{"formula": "D024 Pd3Zr", "xc": "DFT-PBEsol", "formation energy [eV/atom]": -0.86, "observed": "formation enthalpy = -337.6 kJ/mol (powder, direct synthesis calorimetry)"}
{"formula": "MgPd4Sb", "sg": "Cmmm", "xc": "DFT (r2SCAN)", "formation energy [eV/atom]": -0.51}
{"formula": "MgAlNS", "sg": "P4/mmm", "xc": "DFT (LDA)", "formation energy [eV/atom]": -0.85}
{"formula": "KTaTeO6", "sg": "P41", "xc": "hybrid DFT (HSE06)", "formation energy [eV/atom]": -1.99}
{"formula": "orthorhombic Cu3AsS4", "xc": "DFT (r2SCAN)", "formation energy [eV/atom]": -0.28, "observed": "formation enthalpy = -172.2 kJ/mol (powder, 298 K, EMF)"}
{"formula": "NbW2TiO8", "sg": "Imm2, no. 44", "xc": "DFT-PBEsol", "formation energy [eV/atom]": -2.41}
{"formula": "UAg3Br2Cl6", "sg": "C2/m, no. 12", "xc": "r²SCAN+U", "formation energy [eV/atom]": -1.16}
{"formula": "Mo7V", "sg": "P4/mmm, no. 123", "xc": "PET-OMat-S (machine-learned potential)", "formation energy [eV/atom]": -0.05}
{"formula": "Cu3Ag5", "sg": "Amm2, no. 38", "xc": "BEEF-vdW", "remark": "doubtful: it includes the strain energy of another functional's geometry", "formation energy [eV/atom]": 0.09}
{"formula": "NaSiH", "sg": "P21/m", "xc": "MS2", "remark": "doubtful: it includes the strain energy of another functional's geometry", "formation energy [eV/atom]": -0.09}
{"formula": "Cr3NaSe3", "sg": "P6_3/m, no. 176", "xc": "DFT (r2SCAN)", "formation energy [eV/atom]": -0.76}
{"formula": "WNbS4", "sg": "C2/m, no. 12", "xc": "rVV10", "formation energy [eV/atom]": -0.88}